Simulation summary

[r2SCAN] rhombohedral chromic sulphate (Cr2(SO4)3) (R-3): spin moment of chromium = 2.41 μB
[r²SCAN+D3] LiCrGe2O6 pyroxene: spin moment of chromium = 2.35 μB [observed: ordered moment 2.33 μB (monoclinic pyroxene, low-temperature, powder, for Cr, neutron diffraction)]
[PBE+U] orthorhombic chromium(III) oxide chloride (CrOCl) (Pmmn): spin moment of chromium = 2.51 μB